First-principles data

Calculations on the 119Sn Mössbauer spectrum of half-Heusler ZrNiSn in F-43m with r2SCAN yield a Sn isomer shift relative to CaSnO<sub>3</sub> or SnO<sub>2</sub> of 1.52 mm/s and a quadrupole splitting ΔE<sub>Q</sub> of Sn of 0.00 mm/s. Calculations on CaPt<sub>2</sub>Al<sub>9</sub> intermetallic in No. 141 with r2SCAN yield an EFG tensor eigenvalue V<sub>zz</sub> for Ca of -0.34 ×10²¹ V/m², a (V<sub>xx</sub> − V<sub>yy</sub>)/V<sub>zz</sub> at the Ca site of 0.00, a Ca quadrupolar coupling constant C<sub>Q</sub> (absolute value) of 0.339 MHz and a maximum calcium nuclear quadrupole resonance (NQR) frequency of 0.073 MHz. With r2SCAN+rVV10, we obtain for C10H8CaCuO11 in C2/c a computed E<sub>g</sub> of 1.91 eV. With HSE06, we obtain for the francium neptunium fluoride Fr<sub>4</sub>NpF<sub>10</sub> in No. 87 a computed lowest direct bandgap of 1.75 eV. With r2SCAN+rVV10 shifted to the HSE06 gap, we obtain for C<sub>6</sub>H<sub>18</sub>CaN<sub>2</sub>O<sub>7</sub> in No. 15 a static refractive index n(0) of 1.55, an ε<sub>∞</sub> of 2.42, a 589 nm refractive index of 1.57, a birefringence in the long-wavelength limit of 0.111, a birefringence Δn at 589 nm of 0.117 and an Abbe number V<sub>d</sub> of 67. With GAM, we obtain for HfPt<sub>2</sub>Au intermetallic in No. 123 (on the lattice of HfPt2Ni) (remark: without LO-TO splitting) a highest phonon wavenumber at q = 0 (without LO–TO splitting) of 201 cm-1. With r2SCAN+SOC, we obtain for BaCaPCl in No. 160 a spin splitting of the valence band of 0.00 meV and a conduction band spin-splitting energy of 0.00 meV. Calculations on PKU-5 (Al4B6O15) with r2SCAN+rVV10 yield a formation energy from the elements of -2.90 eV atom⁻¹. With r2SCAN, we obtain for MgIrIn intermetallic in No. 70 an In quadrupolar coupling constant C<sub>Q</sub> (absolute value) of 467 MHz and a maximum indium nuclear quadrupole resonance (NQR) frequency of 73.5 MHz. Calculations on BaGaSi in P-6m2 with r2SCAN yield a Drude plasma frequency of 3.49 eV, a Fermi velocity v<sub>F</sub> (rms) of 5.58 ×10⁵ m/s, a bulk resistivity × electron mean free path of 23.0 ×10⁻¹⁶ Ω m², a ħω_p,min of 2.24 eV, a max. plasma freq. of 3.97 eV and a figure of merit ρλ along the optimal transport axis of 18.0 ×10⁻¹⁶ Ω m². With HSE06+BSE, we obtain for the barium zinc fluoride Ba<sub>4</sub>Zn<sub>3</sub>F<sub>14</sub> in No. 189 a binding energy of the first direct exciton of 1.689 eV, an excitation energy of the lowest-lying bright excitonic state of 6.216 eV and a refractive index at 589 nm including excitonic effects of 1.591. Calculations on the yttrium aluminum nitride YAlN<sub>2</sub> in No. 156 (-0.5% biaxial strain in the (10-10) plane) with r2SCAN yield a ΔE vs. the undeformed cell of 0.567 meV atom⁻¹ and an average in-plane stress (tensile positive) of -1.113 GPa. With r2SCAN, we obtain for a (100)-oriented surface of zirconium titanium silicide ZrTiSi<sub>2</sub> in No. 31 (3.7 Å film) a computed E<sub>g</sub> of 0.00 eV. With r2SCAN with HSE06 band edges, we obtain for Na on Ca's site in Ca3(PO4)2 in R-3m (site 6c at 0 0 0.2) (remark: further charges may be stable) an E<sub>ZPL</sub> (electron capture, initial charge 0) of 6.15 eV, an E<sub>rel</sub> (e⁻ capture at q = 0) of 1.56 eV, an average phonon energy for electron capture in charge state 0 of 77 meV, a lower bound on the Huang–Rhys factor S for electron capture in charge state 0 of 20.2, a classical barrier for electron capture by multiphonon emission at a center of charge 0 of 3.39 eV and an emission peak energy for radiative electron capture in charge state 0 of 4.59 eV. Calculations on C on N's site in YSi3N5 in P212121 (site 4a at 0.23 0.15 0.98) with r2SCAN with HSE06 band edges yield an E(+1/0) - E<sub>VBM</sub> of 0.72 eV, an E<sub>CBM</sub> - E(+1/0) of 4.43 eV, an E(0/-1) - E<sub>VBM</sub> of 1.75 eV and an E<sub>CBM</sub> - E(0/-1) of 3.39 eV. In experiments on unstrained LiO (P63/mmc), the optical gap is 3.0 eV (powder, 295 K, UV/Vis diffuse reflectance). Calculations on hexagonal LiO in P63/mmc (-0.8% biaxial strain in the (0001) plane) with LDA yield a computed lowest direct band-gap energy E<sub>dir</sub> of 2.012 eV. With MACE-MPA-0 (machine-learned potential), we obtain for the calcium lead bismuth oxide Ca<sub>2</sub>PbBiO<sub>6</sub> in No. 146 (-1.5% biaxial strain in the (10-10) plane) a volume of 14.8 Å3/atom. Experimentally, RbLuS2 (R-3m) has a band gap of 4.0 eV (doped, band edge in photoluminescence excitation). With r2SCAN, we obtain for the rubidium lutetium sulfide RbLuS<sub>2</sub> in No. 166 an electronic band gap at the r2SCAN level without SOC of 2.62 eV. With PBEsol, we obtain for Mg<sub>4</sub>Rh<sub>5</sub>Zn intermetallic in No. 123 a lowest zone-center optical phonon frequency (negative if imaginary) of 68.10 cm-1. With r2SCAN+U shifted to the HSE06 gap, we obtain for the copper uranium fluoride CuUF<sub>6</sub> in No. 2 a computed absorption onset relative to the band gap of 0.01 eV, a lowest photon energy with direct absorption coefficient α<sub>dir</sub> ≥ 10 μm⁻¹ of 2.08 eV and a η<sub>max</sub> of an ideal 0.5 μm thick solar cell (direct transitions only) of 19.7 %. Calculations on TiMnGa<sub>4</sub> intermetallic in No. 123 with r2SCAN yield a bulk elastic modulus of 90 GPa. With v2-sregTM, we obtain for beta-Ta<sub>2</sub>N (+0.75% biaxial strain in the (0001) plane) a density of electronic states g(E) within roughly 0.2 eV on either side of the Fermi level of 0.343 states/eV per atom. With HSE06, we obtain for a (100)-oriented surface of strontium hafnium oxide Sr<sub>6</sub>HfO<sub>8</sub> in No. 225 (Sr<sub>2</sub>HfO<sub>4</sub> termination above O, from the bulk band edges) a surface IP of 5.24 eV. Calculations on the strontium manganese arsenide SrMn<sub>2</sub>As<sub>2</sub> in No. 164 with r2SCAN yield a volume of 23.2 Å3/atom. Calculations on the lead zinc selenide Pb<sub>3</sub>Zn<sub>2</sub>Se<sub>5</sub> in No. 160 with HSE06 yield a computed E<sub>g</sub> of 1.30 eV. With r2SCAN, we obtain for the yttrium bismuth iridium oxide YBiIrO<sub>6</sub> in No. 163 (remark: has imaginary modes; without LO-TO splitting) a highest phonon wavenumber at q = 0 (without LO–TO splitting) of 659 cm-1. Calculations on a neutral Zr vacancy in Tl2ZrS3 in P21/m (24-atom cell) with r2SCAN+rVV10 yield a computed widest DOS gap near the Fermi level E<sub>F</sub> of 0.535 eV and a computed electronic gap between occupied and empty levels of 0.535 eV. Calculations on V<sub>4</sub>OF<sub>11</sub> in No. 1 with r2SCAN+U yield an average atomic basin volume of vanadium from Bader analysis of 7.5 Å3, an average atomic basin volume of oxygen from Bader analysis of 14.9 Å3 and an average atomic basin volume of fluorine from Bader analysis of 14.0 Å3. With isotropic Eliashberg theory in r2SCAN, we obtain for ScCu<sub>3</sub>Al<sub>2</sub> intermetallic in No. 194 a r2SCAN superconducting transition temperature from isotropic Eliashberg theory including any spin-orbit correction of 0.0 K. With r2SCAN+U, we obtain for the strontium cobalt ruthenium oxide Sr<sub>6</sub>Co<sub>2</sub>RuO<sub>12</sub> in No. 12 a formation energy from the elements of -2.38 eV atom⁻¹. Calculations on Ti<sub>12</sub>GaSn<sub>3</sub> intermetallic in No. 47 with r2SCAN yield a net spin moment of 0.18 Bohr magnetons per atom. With r2SCAN+rVV10 with HSE06 band edges, we obtain for a Ca<sub>3</sub>BiN(100) [Pm-3m]/MgCN<sub>2</sub>(01-12) [R-3m] junction a valence band step from MgCN<sub>2</sub> to Ca<sub>3</sub>BiN of 3.43 eV and a conduction band step from MgCN<sub>2</sub> to Ca<sub>3</sub>BiN of -0.885 eV.